## monoclinic Hf2N2Te in P21/m, no. 11
r2SCAN results
ΔE_f: -1.64 eV/atom

## orthorhombic Be2CdSe3 in Fdd2, no. 43
r2SCAN results
Cd RMS displacement per axis at 0 K: 0.043 angstrom
Be RMS displacement per axis at 0 K: 0.071 angstrom
Se RMS displacement per axis at 0 K: 0.041 angstrom

## hexagonal indium monoarsenide in P63/mmc, no. 194
PBEsol results
average volume per atom: 22.9 Å³/atom
measured: InAs (F-43m): volume 27.79 Å³/atom (diffraction)

## cubic OSc3Sn in Pm-3m, no. 221
r2SCAN results
scattering efficiency per unit path length and solid angle of the strongest Raman peak: 0 ×10⁻⁹ per cm per sr
spectrally integrated Raman efficiency (all bands): 0 ×10⁻⁹ per cm per sr